Within r2SCAN+SOC, Cu2GeS3 [Imm2, No. 44] is found to have a DOS within ~0.4 eV of E_F of 0.111 states/eV per atom. Sc2Ru3Al [Cmmm] was studied in DFT (PBEsol), where its DOS within ~0.2 eV of E_F equals 0.872 states/eV per atom, its G_Hill equals 68.51 GPa, its Young's modulus (Voigt–Reuss–Hill average) equals 181.5 GPa, its Drude ħω_p (rms average over x, y and z) equals 5.585 eV, its orientation-averaged ρλ product equals 8.074 10⁻¹⁶ Ω m² and its ν (Hill average) equals 0.325. BaGe [I41/amd, No. 141] was studied in r2SCAN meta-GGA, where its wavelength of the reflectance dip equals 540 nm and its reflectivity at the dip equals 38 %. Within r2SCAN meta-GGA, Sc2GaAl2 [Amm2, No. 38] is found to have a V/N of 18.4 Å3/atom. Within HSE06 hybrid DFT, a pair made of a Ca-for-Hf substitution and a Mg-for-Hf substitution in monoclinic HfO2 [P21/c, No. 14] (remark: the host may rearrange around Ca_Hf–Mg_Hf(0); the host may rearrange around Ca_Hf–Mg_Hf(-2)) is found to have a charge-state transition level (0/-2) referenced to the VBM of 1.35 eV and a charge-state transition level (0/-2) under the CBM of 4.34 eV. LiMnP2O7 [C2, No. 5] was studied in r2SCAN+U, where its magnitude of C_Q(Mn) equals 37.3 MHz, its highest ν_NQR(Mn) equals 11.2 MHz, its EFG tensor eigenvalue V_zz for P equals 5.57 ×10²¹ V/m² and its asymmetry parameter of the electric field gradient at P equals 0.47. Th2Mn2Ge2C [C2/m, No. 12] was studied in r2SCAN meta-GGA, where its magnitude of C_Q(Mn) equals 40.3 MHz, its highest ν_NQR(Mn) equals 12.1 MHz, its EFG tensor eigenvalue V_zz for Ge equals 10.1 ×10²¹ V/m², its asymmetry parameter of the electric field gradient at Ge equals 0.20, its magnitude of C_Q(Ge) equals 48.0 MHz and its highest ν_NQR(Ge) equals 7.97 MHz. Within r2SCAN meta-GGA, La2Rh4SnP3 [P-4m2, No. 115] is found to have a plasma frequency of 3.52 eV, an rms band velocity at the Fermi level of 3.51 ×10⁵ m/s, a ρ·λ of 14.9 ×10⁻¹⁶ Ω m², a lowest plasma frequency ω_p of 2.85 eV, a largest principal value of ω_p of 3.80 eV and a resistivity–mean free path product along the best axis of 13.0 ×10⁻¹⁶ Ω m². C6H16B2Cl4N2 [P-1, No. 2] (+3% biaxial strain in the (001) plane) was studied in rVV10, where its strain energy E_s equals 1.358 meV/atom and its average in-plane stress (tensile positive) equals 0.671 GPa. Ca2Ir3O8 [C2/m] was studied in r2SCAN meta-GGA, where its VB1–VB2 splitting in the spin channel of the VBM equals 0.04 eV. LaY3Pt8 [P3m1, No. 156] was studied in r2SCAN meta-GGA, where its DOS at the Fermi level equals 0.49 per eV per atom. Within r2SCAN meta-GGA, Ba2AuZn3In4 [P-4m2] is found to have a plasma frequency of 4.74 eV, an rms band velocity at the Fermi level of 6.86 ×10⁵ m/s, a ρ·λ of 15.8 ×10⁻¹⁶ Ω m², a lowest plasma frequency ω_p of 3.78 eV, a largest principal value of ω_p of 5.16 eV and a resistivity–mean free path product along the best axis of 13.2 ×10⁻¹⁶ Ω m². Within r2SCAN meta-GGA, Cu4AlSi [Cmcm, No. 63] is found to have an absorption cross section per unit volume of a small sphere in water from 400 to 700 nm of 21 μm²/μm³ and an absorption cross section per unit volume of a small sphere in water from 700 to 1350 nm of 3.5 μm²/μm³. Within r2SCAN meta-GGA, TiSe3 [P21/m] is found to have an interlayer slip barrier per unit area of 1.13 meV/Å² and a sliding energy barrier (higher value if there are two interlayer gaps) of 1.13 meV/Å². Mn2YBiO6 [R3, No. 146] was studied in HISS, where its V/N equals 11.9 Å3/atom. Within r2SCAN meta-GGA, TiV5Mn6 [Cmmm] is found to have a 3d orbital population per Ti atom (occupied states) of 3.0, a normalized first moment of the occupied Ti 3d projected density of states about E_F of -1.89 eV, a 3d orbital population per V atom (occupied states) of 3.9, a normalized first moment of the occupied V 3d projected density of states about E_F of -2.04 eV, a 3d orbital population per Mn atom (occupied states) of 5.8 and a normalized first moment of the occupied Mn 3d projected density of states about E_F of -2.42 eV. HfAu2Zn [P4/mmm, No. 123] was studied in r2SCAN meta-GGA, where its nearest-neighbour Au–Zn distance equals 2.74 Å and its nearest-neighbour Hf–Au distance equals 2.93 Å. ScCu2Zn4 [I4/mmm, No. 139] was studied in r2SCAN meta-GGA (remark: metallic, and in good metals electrons carry most of the heat), where its Pugh's ratio B/G equals 2.12, its P-wave velocity V_P equals 5.03 km/s, its shear wave velocity equals 2.71 km/s, its Debye sound velocity v_D equals 3.02 km/s, its Debye temperature T_D equals 371 K and its minimum lattice thermal conductivity equals 0.99 W/(m·K). Cs4CrGeBr12 [R-3m, No. 166] (+3% uniaxial strain along [0001]) was studied in DFT (PBEsol), where its V/N equals 33.5 Å3/atom. Within r2SCAN+SOC, TiRuPtAl [P4mm, No. 99] is found to have a DOS within ~0.4 eV of E_F of 0.521 states/eV per atom. Cr3Au5 [Cmmm, No. 65] was studied in DFT (PBEsol) (remark: not the ground state), where its net spin moment equals 1.51 μ_B/atom. Experiment gives Gd2O3 (Ia-3) a highest zone-centre phonon of 569 cm⁻¹ (powder, Raman). monoclinic Gd2O3 was studied in r2SCAN meta-GGA (remark: without LO-TO splitting), where its highest phonon wavenumber at q = 0 (without LO–TO splitting) equals 588 cm-1. Zr7Ni6 [R-3m, No. 166] was studied in r2SCAN meta-GGA, where its ΔE_f equals -0.31 eV per atom. Within r2SCAN meta-GGA, WGe2 [I4/mmm, No. 139] is found to have a shear modulus G of 154 GPa and an E of 365 GPa.